SCAN run on B2AsN [P-4m2] finished: volume per atom = 9.5 Å3/atom
DFT (PBE) run on HfZrCN [P4/mmm, No. 123] finished: volume per atom = 12.3 Å3/atom
DFT (PBE) run on Hf2TiC2N [P-3m1, No. 164] finished: volume per atom = 11.6 Å3/atom
r²SCAN+rVV10 run on CdSnCl6 [P312, No. 149] finished: volume per atom = 24.2 Å3/atom
r2SCAN meta-GGA run on Heusler Pd2TiIn finished: volume per atom = 16.4 Å3/atom
DFT-LDA run on epsilon-ZrH2, at p = 15 GPa finished: volume per atom = 8.0 Å3/atom; vs experimental value: ZrH2 (I4/mmm) at ambient pressure: volume = 9.13 Å³/atom (diffraction)
r2SCAN meta-GGA run on PuHfNi2 [Amm2, No. 38] finished: volume per atom = 17.5 Å3/atom
r2SCAN meta-GGA run on KSb(PO4)2 [C2/m, No. 12] finished: volume per atom = 14.2 Å3/atom